DFT results

FeNi2B (iron nickel boride) (space group Pnma, No. 62) was studied in PBEsol+DMFT at 600 K with a fixed double counting, where its magnetic-ion contribution to the states at the poorer edge of the DMFT gap (0 if there is no gap or a wide band sets it) equals 0.00 % and its site-averaged persistent magnetic moment μ_Fe in DMFT equals 1.95 μB.
Within HSE06 hybrid DFT, Hg incorporated on the Tl sublattice (Hg(Tl)) in SnTl2F2Cl4 (space group C2/m, No. 12) (1 in every 8 substituted) is found to have a calculated maximum gap around the Fermi energy of 1.613 eV, a calculated HOMO-LUMO energy gap ΔEHL of 1.226 eV, a total magnetization of the cell of 1 μB and a highest spin magnetic moment among all atomic sites of 0.496 μB.
Within r2SCAN meta-GGA, RhPdSn (space group Pnma) is found to have a K0 of 169 GPa.
C8H5LiO4 (space group P21/c, No. 14) was studied in r2SCAN+rVV10, where its bulk-to-shear modulus ratio equals 1.97, its compressional wave velocity equals 4.78 km/s, its vt equals 2.63 km/s, its average elastic wave velocity vm equals 2.93 km/s, its characteristic Debye temperature Θ equals 416 K and its minimum phonon thermal conductivity equals 1.3 W/m-K.
Within r2SCAN+rVV10, Ba6Sb2I3Br (space group C2/m, No. 12) is found to have an unsigned quadrupole coupling constant (QCC) of Br of 25.6 MHz and a position of the highest-frequency peak in the bromine NQR spectrum of 12.8 MHz.
Within r2SCAN meta-GGA, Hf4AgIn3 (space group I4/mmm) (+3% biaxial strain in the (100) plane, other dimensions held) (remark: doubtful) is found to have an energy difference ΔE with respect to the unstrained lattice of 26.62 meV per atom.
ThRe2Al10 intermetallic (space group Cmcm, No. 63) was studied in r2SCAN, from the Fermi surface, where its mean plasma energy ħω_p equals 2.24 eV.
Within r2SCAN meta-GGA, Ca6N3HI2 (space group P-3m1) is found to have a nearest-neighbour Ca–N distance of 2.47 Å, a nearest-neighbour Ca–H distance of 2.70 Å and a nearest-neighbour Ca–I distance of 3.27 Å.
Within r2SCAN meta-GGA, Al3Cu2PdZrHf2 (space group Amm2, No. 38) is found to have a shear modulus of 79.4 GPa, a modulus of elasticity of 201 GPa, a Poisson's ratio σ of 0.27, a ρ_calc of 8.47 g/cm³, an incompressibility K of 144 GPa and a universal anisotropy index A^U of 0.38.
Zn2SiTe4 (space group I-42m) was studied in r2SCAN+rVV10, where its bulk-to-shear modulus ratio equals 1.76, its compressional wave velocity equals 3.44 km/s, its vt equals 1.96 km/s, its average elastic wave velocity vm equals 2.18 km/s, its characteristic Debye temperature Θ equals 209 K and its minimum phonon thermal conductivity equals 0.43 W/m-K.
Within r2SCAN+rVV10, Fr2LiTlBr6 (francium lithium thallium bromide) (space group Fm-3m, No. 225) is found to have a m*_DOS (electrons) of 0.29 m0, an effective density of states for electrons at T = 300 K of 4e+18 per cm³, an energy offset of the second conduction band from the first of 4.49 eV, a hole eff. mass of 1.8 m0, a hole DOS mass mdh of 6.9 m0 and a NV (300 K) of 4.5e+20 per cm³.
Ga2Ba4Te2S5 (space group P4/mbm, No. 127) was studied in r2SCAN+rVV10, where its m*_DOS (electrons) equals 0.91 m0, its effective density of states for electrons at T = 300 K equals 2.2e+19 per cm³, its energy offset of the second conduction band from the first equals 0.01 eV, its hole eff. mass equals 0.80 m0, its hole DOS mass mdh equals 2.5 m0 and its NV (300 K) equals 1e+20 per cm³.
Ba2CdS3 (barium cadmium sulfide) (space group Pnma, No. 62) was studied in r2SCAN+rVV10, where its constant-volume specific heat capacity at 298 K equals 0.294 kJ/(kg K).
When BaCrO4 (Pnma) is measured, the quadrupole coupling is 4.9 MHz (for Cr, for ⁵³Cr, at room temperature, by nuclear magnetic resonance, on a powder). BaCrO4 (barium chromate) (space group Pnma, No. 62) was studied in r2SCAN meta-GGA, where its unsigned quadrupole coupling constant (QCC) of Cr equals 5.57 MHz and its position of the highest-frequency peak in the chromium NQR spectrum equals 2.80 MHz.
MnCl2 (manganese chloride) (space group Cmc21, No. 36) was studied in DFT-LDA, where its magnetic moment per atom equals 0.00 μ_B/atom.
Within r2SCAN + SOC, n-type conduction in GeTa2O6 (space group Cc, No. 9) is found to have a maximum PF/τ at 300 K of 15 ×10¹⁰ W/(m K² s), a maximum PF/τ at 600 K of 21 ×10¹⁰ W/(m K² s) and a maximum PF/τ at 900 K of 24 ×10¹⁰ W/(m K² s).
Mg2Cu3Zn (space group P63/mmc) was studied in DFT-LDA, where its density of states N(E) averaged over approximately EF ± 0.4 eV equals 0.332 states/eV per atom.
B1 titanium carbide was studied in r2SCAN + SOC (remark: The undoped crystal's own electrons and holes change the coefficient by 10 μV/K or more up to 10²¹ per cm³ at 300 K, up to 10²¹ at 600 K and up to 10²¹ at 900 K, and the second set's often at heavier doping and lower temperature too. Those values, of which some even have their sign reversed, hang on the overlap, and on giving electrons and holes the same relaxation time. r2SCAN can close a real gap. HSE06 gives these bands no gap), where its intrinsic carrier density at 300 K equals 1.8e+21 per cm³, its intrinsic carrier density at 600 K equals 1.8e+21 per cm³ and its intrinsic carrier density at 900 K equals 1.9e+21 per cm³.
Within HSE06 hybrid DFT, ZrCu2Pb2 intermetallic (space group I4/mmm, No. 139) (constrained to the ZrCu2Ge2 lattice) is found to have a lowest ω_opt(Γ) (< 0 if imaginary) of -61.02 cm⁻¹.
Within HSE06 hybrid DFT, Ba5SnS6 (barium tin sulfide) (space group C2/m, No. 12) is found to have a smallest interatomic separation of 3.066 Å.
stannite HgCu2SiTe4 (P = 4 GPa) was studied in HSE06 hybrid DFT, where its calculated VBM–CBM gap equals 0.96 eV.
Within HSE06 hybrid DFT, CaLa2BiO6 (space group R3) is found to have a size of the largest magnetic moment inside any oxygen atomic sphere of 0.18 μB and a size of the largest magnetic moment inside any bismuth atomic sphere of 0.13 μB.
Within DFT-LDA, IrMn3Ag2 intermetallic (space group Pm, No. 6) (-3% (001) biaxial strain) is found to have a density of states N(E) averaged over approximately EF ± 0.2 eV of 0.708 states/eV per atom, a spin polarization near the Fermi level of -1.75 % and a highest spin magnetic moment among all atomic sites of 3.320 μB.
Within r2SCAN+rVV10, LuSeI (space group Pmmn, No. 59) is found to have an elastic modulus c11 of 68.8 GPa, an elastic modulus c12 of 15.3 GPa, an elastic modulus c13 of 8.6 GPa, an elastic modulus c22 of 109 GPa, an elastic modulus c23 of 12.3 GPa and an elastic modulus c33 of 16.0 GPa.
Within r2SCAN+rVV10 with HSE06 band edges, the Pb(001)/ilmenite-type ZnTiO3(10−14) interface is found to have an Ec − EF at the interface of 0.894 eV.
HfW2(111) [Fd-3m] grown on Ag2SeO4(001) [Fddd] was studied in r2SCAN+rVV10, where its shortest interfacial contact distance equals 1.92 Å and its potential step due to the interface dipole equals -1.67 eV.
Within r2SCAN+rVV10, ScAlN2(010) [Pmc21] [wurtzite (10-10)] grown on InGaP2(100) [P-4m2] [zincblende (110)], lattice match 2 is found to have a work of separation per unit area of 1.23 J/m², a shortest interfacial contact distance of 1.79 Å and a potential step due to the interface dipole of -2.94 eV.
Within r2SCAN+rVV10, Pbcn W2C(101) on P6/mmm YGa2(11-20) is found to have a work of separation per unit area of 3.75 J/m², a shortest interfacial contact distance of 2.49 Å and a work function of W2C minus that of YGa2 of -0.22 eV.
In experiments on CaCuO2 (P4/mmm), the band gap is 1.5 eV. Within HSE06 hybrid DFT, CaCuO2 (calcium copper oxide) (space group Cmmm, No. 65) is found to have a calculated VBM–CBM gap of 0.93 eV.
Within r2SCAN meta-GGA, Ni2Ge (dinickel germanide) (space group P21/m, No. 11) is found to have a mean Bader effective charge QB of Ni of -0.05 e and a mean Bader effective charge QB of Ge of 0.11 e.
Within r2SCAN+rVV10, NpPuBr5 (space group P21/m) is found to have a magnetization of 0.54 T.
TiPt3Zn2 intermetallic (space group P4/mmm, No. 123) was studied in r2SCAN meta-GGA, where its main component Vzz of the EFG tensor at Zn equals -1.03 ×10²¹ V/m², its EFG asymmetry (Zn) equals 0.00, its unsigned quadrupole coupling constant (QCC) of Zn equals 3.02 MHz and its position of the highest-frequency peak in the zinc NQR spectrum equals 0.907 MHz.